{"formula": "Rb₃TlIn₂O₆ (rubidium thallium indium oxide)", "sg": "C2/m", "xc": "DFT (r2SCAN)", "constant-volume heat capacity at 50 K [J/(mol K)]": 71, "constant-volume heat capacity at 100 K [J/(mol K)]": 144, "constant-volume heat capacity at 200 K [J/(mol K)]": 228, "constant-volume heat capacity at 298 K [J/(mol K)]": 262, "constant-volume heat capacity at 600 K [J/(mol K)]": 289, "constant-volume heat capacity at 1000 K [J/(mol K)]": 295}
{"formula": "Zr₃TiIn₂C₂ (zirconium titanium indium carbide)", "sg": "P3m1", "xc": "PBEsol+DMFT", "Sommerfeld coefficient γ [mJ/(mol K²)]": 5.384}
{"formula": "LaNi2Ga", "sg": "P63/mmc", "xc": "PBEsol+DMFT", "Sommerfeld coefficient γ [mJ/(mol K²)]": 9.052}
{"formula": "La5 S1 Se5", "sg": "C2/m", "xc": "r2SCAN+rVV10", "distance to the convex hull [meV per atom]": 45, "cohesive energy [eV per atom]": 5.73, "electronic DOS g(EF) [per eV per atom]": 0.38, "bare Sommerfeld coefficient [mJ/(mol K²)]": 9.8, "density [g cm⁻³]": 5.68}
{"formula": "LuNbSi", "sg": "P4/nmm", "xc": "PBEsol+DMFT", "Sommerfeld coefficient γ [mJ/(mol K²)]": 8.622}
{"formula": "La₅Co₂ intermetallic", "sg": "C2/c", "xc": "DFT (r2SCAN)", "distance to the convex hull [meV per atom]": 29, "cohesive energy [eV per atom]": 4.18, "electronic DOS g(EF) [per eV per atom]": 0.80, "bare Sommerfeld coefficient [mJ/(mol K²)]": 13.30, "density [g cm⁻³]": 6.74}
{"formula": "Cu₃Ni₃Te₈ (copper nickel telluride)", "sg": "R3̄m", "xc": "DFT (r2SCAN)", "distance to the convex hull [meV per atom]": 41, "cohesive energy [eV per atom]": 3.26, "electronic DOS g(EF) [per eV per atom]": 0.62, "bare Sommerfeld coefficient [mJ/(mol K²)]": 20.4, "density [g cm⁻³]": 7.17, "spin-orbit-corrected formation energy per atom [eV per atom]": -0.133}
{"formula": "Au₁₃Ge₂ (gold germanide)", "sg": "P1̄", "xc": "DFT (r2SCAN)", "distance to the convex hull [meV per atom]": 71, "cohesive energy [eV per atom]": 3.41, "electronic DOS g(EF) [per eV per atom]": 0.26, "bare Sommerfeld coefficient [mJ/(mol K²)]": 9.2, "density [g cm⁻³]": 16.44, "spin-orbit-corrected formation energy per atom [eV per atom]": 0.073}
{"formula": "Ta₃VW₆ intermetallic", "sg": "P2₁/m", "xc": "DFT (r2SCAN)", "distance to the convex hull [meV per atom]": 40, "cohesive energy [eV per atom]": 7.72, "electronic DOS g(EF) [per eV per atom]": 0.50, "bare Sommerfeld coefficient [mJ/(mol K²)]": 11.7, "density [g cm⁻³]": 17.45, "spin-orbit-corrected formation energy per atom [eV per atom]": -0.078}
{"formula": "CsK₄Cu₃F₁₂ (cesium potassium copper fluoride)", "sg": "Im3̄", "xc": "DFT (r2SCAN)", "distance to the convex hull [meV per atom]": 107, "cohesive energy [eV per atom]": 3.70, "electronic DOS g(EF) [per eV per atom]": 0.75, "bare Sommerfeld coefficient [mJ/(mol K²)]": 35.4, "density [g cm⁻³]": 3.33}
{"formula": "Zr₅MoZn₄ intermetallic", "sg": "P4/mmm", "xc": "DFT (r2SCAN)", "distance to the convex hull [meV per atom]": 10, "cohesive energy [eV per atom]": 4.27, "electronic DOS g(EF) [per eV per atom]": 0.54, "bare Sommerfeld coefficient [mJ/(mol K²)]": 12.8, "density [g cm⁻³]": 7.29}
{"formula": "Sc₅Pt₄In intermetallic", "sg": "P4/mmm", "xc": "DFT (r2SCAN)", "distance to the convex hull [meV per atom]": 29, "cohesive energy [eV per atom]": 5.68, "electronic DOS g(EF) [per eV per atom]": 0.55, "bare Sommerfeld coefficient [mJ/(mol K²)]": 13.0, "density [g cm⁻³]": 9.93, "spin-orbit-corrected formation energy per atom [eV per atom]": -1.133}
{"formula": "CoPt2Al2", "sg": "Imm2", "xc": "PBEsol+DMFT", "Sommerfeld coefficient γ [mJ/(mol K²)]": 9.370}
{"formula": "Ta8CoSi3", "sg": "P422", "xc": "PBEsol+DMFT", "Sommerfeld coefficient γ [mJ/(mol K²)]": 26.65}
{"formula": "C1 Ge2 La3 Y1", "sg": "Immm", "xc": "DFT (r2SCAN)", "distance to the convex hull [meV per atom]": 74, "cohesive energy [eV per atom]": 5.18, "electronic DOS g(EF) [per eV per atom]": 0.16, "bare Sommerfeld coefficient [mJ/(mol K²)]": 2.59, "density [g cm⁻³]": 5.71}
{"formula": "C1 Se1 Ti1 Zr1", "sg": "P6₃mc", "xc": "DFT (r2SCAN)", "distance to the convex hull [meV per atom]": 28, "cohesive energy [eV per atom]": 6.41, "electronic DOS g(EF) [per eV per atom]": 0.23, "bare Sommerfeld coefficient [mJ/(mol K²)]": 2.16, "density [g cm⁻³]": 6.38}
{"formula": "Cr3Sn", "sg": "Pm-3n", "xc": "PBEsol+DMFT", "Sommerfeld coefficient γ [mJ/(mol K²)]": 12.988}
{"formula": "CaAu2Ga6", "sg": "P4/mmm", "xc": "DFT (r2SCAN)", "distance to the convex hull [meV per atom]": 153, "cohesive energy [eV per atom]": 3.12, "electronic DOS g(EF) [per eV per atom]": 0.41, "bare Sommerfeld coefficient [mJ/(mol K²)]": 8.64, "density [g cm⁻³]": 8.22, "spin-orbit-corrected formation energy per atom [eV per atom]": -0.243}
{"formula": "CuVO₃ (copper vanadium oxide)", "sg": "Im3̄", "xc": "PBEsol+DMFT", "Sommerfeld coefficient γ [mJ/(mol K²)]": 26.785}
{"formula": "digallium tritelluride (Ga2Te3)", "sg": "Cc", "experimental value": "Ga2Te3 (cubic zinc blende with disordered cation vacancies, F-43m): standard entropy = 214.2 J/(mol K) (powder, 298 K, integration of measured heat capacity)", "xc": "r2SCAN+rVV10", "vib. entropy (50 K) [J/(mol K)]": 38.5, "vib. entropy (100 K) [J/(mol K)]": 90.5, "vib. entropy (200 K) [J/(mol K)]": 163.5, "vib. entropy (298 K) [J/(mol K)]": 210.5, "vib. entropy (600 K) [J/(mol K)]": 296.0, "vib. entropy (1000 K) [J/(mol K)]": 359.0}
{"formula": "CoRhAs (cobalt rhodium arsenide)", "sg": "F4̄3m", "xc": "DFT (r2SCAN)", "distance to the convex hull [meV per atom]": 153, "cohesive energy [eV per atom]": 4.56, "electronic DOS g(EF) [per eV per atom]": 0.40, "bare Sommerfeld coefficient [mJ/(mol K²)]": 2.79, "density [g cm⁻³]": 9.12}
{"formula": "Ge1 O14 Ti3 Y4", "sg": "R3̄m", "xc": "DFT (r2SCAN)", "vib. entropy (50 K) [J/(mol K)]": 31, "vib. entropy (100 K) [J/(mol K)]": 106, "vib. entropy (200 K) [J/(mol K)]": 275, "vib. entropy (298 K) [J/(mol K)]": 427, "vib. entropy (600 K) [J/(mol K)]": 757, "vib. entropy (1000 K) [J/(mol K)]": 1023}
{"formula": "CaPtAuAl₅ intermetallic", "sg": "Imm2", "xc": "DFT (r2SCAN)", "distance to the convex hull [meV per atom]": 47, "cohesive energy [eV per atom]": 4.33, "electronic DOS g(EF) [per eV per atom]": 0.24, "bare Sommerfeld coefficient [mJ/(mol K²)]": 4.56, "density [g cm⁻³]": 6.35, "spin-orbit-corrected formation energy per atom [eV per atom]": -0.697}
{"formula": "Sr₆GaN₅ (strontium gallium nitride)", "sg": "P6₃/mcm", "xc": "DFT (r2SCAN)", "constant-volume heat capacity at 50 K [J/(mol K)]": 71, "constant-volume heat capacity at 100 K [J/(mol K)]": 157, "constant-volume heat capacity at 200 K [J/(mol K)]": 234, "constant-volume heat capacity at 298 K [J/(mol K)]": 263, "constant-volume heat capacity at 600 K [J/(mol K)]": 289, "constant-volume heat capacity at 1000 K [J/(mol K)]": 295}
{"formula": "YTaSi", "sg": "P4/nmm", "xc": "DFT (r2SCAN)", "distance to the convex hull [meV per atom]": 0.0, "cohesive energy [eV per atom]": 6.26, "electronic DOS g(EF) [per eV per atom]": 0.33, "bare Sommerfeld coefficient [mJ/(mol K²)]": 2.31, "density [g cm⁻³]": 7.96, "spin-orbit-corrected formation energy per atom [eV per atom]": -0.680}
{"formula": "niobium metal (Nb)", "sg": "Cccm", "experimental value": "Nb (Im-3m): Sommerfeld coefficient = 7.81 mJ/(mol K²); Nb (bcc, Im-3m): cohesive energy = 173 kcal/mol, or 7.5 eV per atom (heat of sublimation); Nb (cubic, Im-3m): density = 8.57 g/cm³ (298 K)", "xc": "DFT (r2SCAN)", "distance to the convex hull [meV per atom]": 146, "cohesive energy [eV per atom]": 6.29, "electronic DOS g(EF) [per eV per atom]": 0.97, "bare Sommerfeld coefficient [mJ/(mol K²)]": 2.29, "density [g cm⁻³]": 8.34}
{"formula": "SrPa2F11", "sg": "Ibam", "xc": "DFT (r2SCAN)", "distance to the convex hull [meV per atom]": 18, "cohesive energy [eV per atom]": 5.87, "electronic DOS g(EF) [per eV per atom]": 0.56, "bare Sommerfeld coefficient [mJ/(mol K²)]": 18.6, "density [g cm⁻³]": 4.86, "spin-orbit-corrected formation energy per atom [eV per atom]": -4.149}
{"formula": "CrMn2Al", "sg": "P4/mmm", "case": "(110) surface, 8.0 Å film", "xc": "PBEsol+DMFT", "Sommerfeld coefficient γ [mJ/(mol K²)]": 31.972}
{"formula": "Au₆Zn₂In intermetallic", "sg": "C2/m", "xc": "DFT (r2SCAN)", "distance to the convex hull [meV per atom]": 81, "cohesive energy [eV per atom]": 2.98, "electronic DOS g(EF) [per eV per atom]": 0.28, "bare Sommerfeld coefficient [mJ/(mol K²)]": 6.03, "density [g cm⁻³]": 13.76, "spin-orbit-corrected formation energy per atom [eV per atom]": -0.108}
{"formula": "CoPtAgCu", "sg": "Pmm2", "xc": "PBEsol+DMFT", "Sommerfeld coefficient γ [mJ/(mol K²)]": 92.28}
{"formula": "PdRhTe (palladium rhodium telluride)", "sg": "P2₁/m", "xc": "DFT (r2SCAN)", "distance to the convex hull [meV per atom]": 43, "cohesive energy [eV per atom]": 4.21, "electronic DOS g(EF) [per eV per atom]": 0.61, "bare Sommerfeld coefficient [mJ/(mol K²)]": 4.35, "density [g cm⁻³]": 10.48, "spin-orbit-corrected formation energy per atom [eV per atom]": -0.263}
{"formula": "Ti₂TaGe₆ (titanium tantalum germanide)", "sg": "C222", "xc": "PBEsol+DMFT", "Sommerfeld coefficient γ [mJ/(mol K²)]": 7.398}